| formula | symmetry | system | functional | remark | result | experiment |
|---|---|---|---|---|---|---|
| TiAl3-type Pd3In | I4/mmm | uniaxial [110] strain of +2.25%, laterally clamped | optB88-vdW | - | density of states within about 0.2 eV of the Fermi level 0.412 states/eV per atom; mean Fermi velocity 6.378 10⁵ m/s; energy relative to the unstrained cell 4.686 meV/atom; uniaxial stress, positive in tension 4.028 GPa | - |
| Gd1.5Dy0.5O3 | Ia-3 | random alloy | DFT-r2SCAN | - | volume 15.5 Å³/atom | - |
| NiPt2Se4 | Fd-3m | - | DFT-r2SCAN | - | volume 19.6 Å³/atom | - |
| Si2(CN2)N2 | Aea2 | sulfur incorporated on the nitrogen sublattice, site multiplicity 8, Wyckoff letter b, coordinates 0.03, 0.09, 0.06 | DFT-HSE06 | - | transition level above valence band (+1/0) 2.66 eV; transition level below conduction band (+1/0) 3.13 eV; transition level above valence band (0/-1) 3.77 eV; transition level below conduction band (0/-1) 2.02 eV | - |
| CsAu2AsSe4 | I222 | - | DFT-HSE06 | - | theoretical least direct gap 1.52 eV; theoretical band gap with spin-orbit coupling 1.49 eV; theoretical least direct gap with spin-orbit coupling 1.49 eV | - |
| Ir2CoNi | I-4m2 | - | DFT-PBEsol | - | theoretical band gap 0.00 eV | - |
| ScZrAl2 | Pmma | - | DFT-r2SCAN | - | field gradient Vzz (Sc) 0.76 ×10²¹ V/m²; field gradient's asymmetry (Sc) 0.27; quadrupole coupling size (Sc) 4.06 MHz; highest NQR line (Sc) 0.864 MHz; field gradient Vzz (Zr) 2.91 ×10²¹ V/m²; field gradient's asymmetry (Zr) 0.67 | - |
| Rb2Pb(OH)6 | R-3 | - | DFT-r2SCAN | - | mean Bader charge (Rb) 0.87 e; mean Bader charge (Pb) 2.16 e; mean Bader charge (O) -1.23 e; mean Bader charge (H) 0.58 e | - |
| CsLiCl2 | C2/c | at 300 kelvin | r2SCAN+rVV10 | - | frequency below which heat is carried (50%) 27 cm-1; frequency below which heat is carried (90%) 139 cm-1 | - |
| Sc2AuAl3 | R-3m | palladium incorporated on the gold sublattice, substituted fraction x = 1/8 | r2SCAN+SOC | - | substitution energy -0.42 eV | - |
| Sr2Zn15Ga2 | R-3m | - | DFT-r2SCAN | - | states at the Fermi level per eV per atom of its element (Sr 4d) 0.45; states at the Fermi level per eV per atom of its element (Zn 3d) 0.005; states at the Fermi level per eV per atom of its element (Ga 4s) 0.023; states at the Fermi level per eV per atom of its element (Ga 4p) 0.19 | - |
| LaPdZnAl2 | Imm2 | - | DFT-r2SCAN | - | electrons per atom (filled shells, Zn 3d) 9.9; band centre from the Fermi level (filled shells, Zn 3d) -7.22 eV; electrons per atom (filled shells, Al 3p) 2.4; band centre from the Fermi level (filled shells, Al 3p) -2.53 eV | - |
| Bi2GeTe4 | C2/m | - | MACE-MPA-0 (machine-learned potential) | - | lowest optical phonon at the zone centre (negative if imaginary) 28.78 cm⁻¹ | - |
| TlAu2PO4 | I-42m | - | HSEsol | - | onset of strong absorption (10 per μm) 3.054 eV; reflectance at 589 nm 18.16 %; refractive index at 589 nm 2.484; extinction coefficient at 589 nm 0.063; refractive index at 193 nm 2.303; extinction coefficient at 193 nm 0.656 | - |
| Sn8GePb7 | P-4 | - | DFT-PBEsol | - | volume 36.8 Å³/atom | - |
| In2AlSb3 | I-4m2 | - | r2SCAN+rVV10 shifted to the HSE06 gap | - | refractive index at long wavelengths 3.48; electronic permittivity 12.1; refractive index at 589 nm 4.72; birefringence at long wavelengths 0.005; birefringence at 589 nm 0.034; onset of direct absorption at 1 per μm 1.07 eV | - |
| CsPbCO3F | P-6m2 | biaxial ε∥ = +1%, (0001) plane | DFT-HSE06 | - | theoretical band gap 4.79 eV | unstrained CsPbCO3F (P-6m2): band gap = 4.1 eV (experimental value quoted from Tran et al. 2014) |
| CsCrPuO6 | Imma | - | r2SCAN+U | - | states at the Fermi level per eV per atom of its element (Cr 3d) 0.28; states at the Fermi level per eV per atom of its element (Pu 6d) 0.003; states at the Fermi level per eV per atom of its element (Pu 5f) 0.039; states at the Fermi level per eV per atom of its element (O 2p) 0.054 | - |
| double perovskite Sr2HoRuO6 | - | - | DFT-r2SCAN | - | largest spin moment within a sphere without 4f moments 1.60 μB; mean spin splitting in the top 1 eV of filled states 0.014 eV; mean spin splitting in the bottom 1 eV of empty states 0.008 eV; best other order less best altermagnet -0.7 meV per magnetic atom | - |
| P4/nmm ZrSiS(001) on Pm-3m SrZrO3(110) | - | - | r2SCAN+rVV10 | - | shortest distance across 2.11 Å; interface dipole 1.21 eV | - |
| AgMg2InTe4 | I-42m | vacant magnesium site | r2SCAN+rVV10 with HSE06 band edges | further charges may be stable | transition level above valence band (-1/-2) 0.96 eV; transition level below conduction band (-1/-2) 1.10 eV | - |
| CoAuS2 | R-3m | - | DFT-r2SCAN | - | electrons per atom (filled shells, Au 5d) 9.5; band centre from the valence band top (filled shells, Au 5d) -3.57 eV; electrons per atom (filled shells, Co 3d) 7.7; band centre from the valence band top (filled shells, Co 3d) -2.01 eV; electrons per atom (filled shells, S 3p) 4.5; band centre from the valence band top (filled shells, S 3p) -4.23 eV | - |
| EuAcS2 | P4/mmm | - | r2SCAN+rVV10 | - | states at the Fermi level per eV per atom of its element (Eu 5d) 0.37; states at the Fermi level per eV per atom of its element (Eu 4f) 0.14; states at the Fermi level per eV per atom of its element (Ac 6d) 0.53; states at the Fermi level per eV per atom of its element (Ac 5f) 0.091; states at the Fermi level per eV per atom of its element (S 3p) 0.037 | - |
| MgZn2MoN4 | I-42m | - | DFT-r2SCAN | - | mean Bader basin volume (Mg) 5.3 Å³; mean Bader basin volume (Zn) 10.9 Å³; mean Bader basin volume (Mo) 11.3 Å³; mean Bader basin volume (N) 15.0 Å³ | - |
| Sr2MgAs2 | Cmc2_1 | - | r2SCAN+rVV10 | - | rms displacement along one axis at 298 K (Sr) 0.105 Å; rms displacement along one axis at 298 K (Mg) 0.103 Å; rms displacement along one axis at 298 K (As) 0.096 Å | - |
| CsUOsO6 | Imma | - | DFT-HSE06 | - | theoretical least direct gap 1.72 eV | - |
| NaCa2IO6 | P2_1/c | - | DFT-r2SCAN | - | highest polar longitudinal frequency 756 cm-1 | - |
| Be2H3BO5 | P1 | nanosheet, 3-layer slab | MACE-MPA-0+D3(BJ) (machine-learned potential) | - | cleavage energy 2.36 J/m2 | - |
| a-Ta2O5/InGaP2 | - | - | dielectric-dependent PBE0 | a learned potential made the glass; this method failed its lab check | theoretical insulator gap 5.679 eV | - |
| LaLu5IrSe2 | Amm2 | - | BEEF-vdW | - | density of states within about 0.2 eV of the Fermi level 0.713 states/eV per atom | - |
| TiTe | P-6m2 | - | DFT (LDA) | - | reflectance at 589 nm 45.06 %; refractive index at 589 nm 3.852; extinction coefficient at 589 nm 2.122; refractive index at 193 nm 1.746; extinction coefficient at 193 nm 1.921 | - |
| Ti2PtCu | P21/m | - | DFT-r2SCAN | - | states at the Fermi level per eV per atom of its element (Ti 3d) 0.70; states at the Fermi level per eV per atom of its element (Pt 5d) 0.25; states at the Fermi level per eV per atom of its element (Cu 3d) 0.11 | - |